Calculated properties

Q: What does r2SCAN give for MgCuSi (P4/nmm)?
A: The lowest optical phonon frequency at Γ (imaginary shown as negative) is 131.8 1/cm, the average linear CTE at room temperature is 14.68 ppm/°C, the Grüneisen γ(300 K) is 1.638, the Cp(300 K) is 70.20 J/(mol K) and the entropy at 298.15 K is 83.58 J/(mol K).

Q: What does PBEsol give for MgCu2GeTe4 (I-42m)?
A: The lowest optical phonon frequency at Γ (imaginary shown as negative) is 40.88 1/cm, the average linear CTE at room temperature is 6.355 ppm/°C, the Grüneisen γ(300 K) is 0.707, the Cp(300 K) is 191.68 J/(mol K) and the entropy at 298.15 K is 324.48 J/(mol K).

Q: What does PET-OMAD-S (machine-learned potential) give for In4AlP5 (I-4m2)?
A: The lowest optical phonon frequency at Γ (imaginary shown as negative) is 54.16 1/cm, the average linear CTE at room temperature is 4.720 ppm/°C, the Grüneisen γ(300 K) is 0.634, the Cp(300 K) is 223.5 J/(mol K) and the entropy at 298.15 K is 309.4 J/(mol K).

Task: estimate the r2SCAN result for ZrNbCN (P4/mmm).
Answer: lowest optical phonon frequency at Γ (imaginary shown as negative) 196.0 1/cm, average linear CTE at room temperature 6.412 ppm/°C, basal-plane linear expansion coefficient α⊥ at room temperature 6.098 ppm/°C, αc at room temperature 7.040 ppm/°C, Grüneisen γ(300 K) 1.950 and Cp(300 K) 79.00 J/(mol K)

Task: estimate the PBEsol result for TaTe4 (P4/mcc).
Answer: lowest optical phonon frequency at Γ (imaginary shown as negative) 51.06 1/cm, average linear CTE at room temperature 12.34 ppm/°C, basal-plane linear expansion coefficient α⊥ at room temperature 20.12 ppm/°C, αc at room temperature -3.224 ppm/°C, Grüneisen γ(300 K) 0.980 and Cp(300 K) 122.70 J/(mol K)

Task: estimate the PET-OMAD-S (machine-learned potential) result for VPd2Cu (P4/mmm).
Answer: lowest optical phonon frequency at Γ (imaginary shown as negative) 113.0 1/cm, average linear CTE at room temperature 11.43 ppm/°C, Grüneisen γ(300 K) 2.207, Cp(300 K) 96.12 J/(mol K) and entropy at 298.15 K 128.28 J/(mol K)

In experiments on BeO (P63mc), the heat capacity is 25.4 J/(mol K) (298.15 K) and the standard entropy is 13.8 J/(mol K) (298 K).
Task: estimate the r2SCAN result for BeO (P63/m).
Answer: lowest optical phonon frequency at Γ (imaginary shown as negative) 244.8 1/cm, Cp(300 K) 26.76 J/(mol K) and entropy at 298.15 K 16.536 J/(mol K)

As measured, InP (F-43m) has a linear thermal expansion coefficient of 4.75 10⁻⁶/K (288 to 923 K), a Grüneisen parameter of 0.6 (high-temperature value, thermal expansion) and a standard entropy of 59.8 J/(mol K) (298.15 K, evaluated compilation). As measured, InP (cubic, F-43m) has a heat capacity of 45.44 J/(mol K).
Task: estimate the PET-OMAD-S (machine-learned potential) result for InP (P42/mnm).
Answer: lowest optical phonon frequency at Γ (imaginary shown as negative) 22.22 1/cm, average linear CTE at room temperature 3.653 ppm/°C, Grüneisen γ(300 K) 0.459, Cp(300 K) 45.50 J/(mol K) and entropy at 298.15 K 66.42 J/(mol K)

Q: What does r2SCAN give for Pt2CuAl (P4/mmm)?
A: The lowest optical phonon frequency at Γ (imaginary shown as negative) is 97.42 1/cm, the average linear CTE at room temperature is 9.955 ppm/°C, the Grüneisen γ(300 K) is 2.308, the Cp(300 K) is 96.20 J/(mol K) and the entropy at 298.15 K is 136.88 J/(mol K).

Q: What does PBEsol give for MnCo (P-6m2)?
A: The lowest optical phonon frequency at Γ (imaginary shown as negative) is 223.5 1/cm, the average linear CTE at room temperature is 7.860 ppm/°C, the basal-plane linear expansion coefficient α⊥ at room temperature is 6.405 ppm/°C, the αc at room temperature is 10.77 ppm/°C, the Grüneisen γ(300 K) is 1.885 and the Cp(300 K) is 46.90 J/(mol K).

Task: estimate the PBEsol result for Sc3InO (Pm-3m).
Answer: lowest optical phonon frequency at Γ (imaginary shown as negative) 152.4 1/cm, average linear CTE at room temperature 10.88 ppm/°C, Grüneisen γ(300 K) 1.596, Cp(300 K) 114.90 J/(mol K) and entropy at 298.15 K 135.90 J/(mol K)

Q: What does PBEsol give for BeCuInSe3 (Cm)?
A: The lowest optical phonon frequency at Γ (imaginary shown as negative) is 55.52 1/cm, the average linear CTE at room temperature is 7.362 ppm/°C, the Grüneisen γ(300 K) is 0.843, the Cp(300 K) is 136.98 J/(mol K) and the entropy at 298.15 K is 204.00 J/(mol K).